First-principles data

Formula; Symmetry; experimental value; Theory; Result
K₃Ta₂S₁₁; C2/c, #15; K3Ta2S11 (P21/c): band gap = 2.21 eV (powder, diffuse reflectance); DFT-HSE06; calculated band gap Eg 2.60 eV
TaRuAs; F4̄3m, #216; -; DFT-r2SCAN; "C11 284 GPa; C12 168 GPa; C44 85.8 GPa"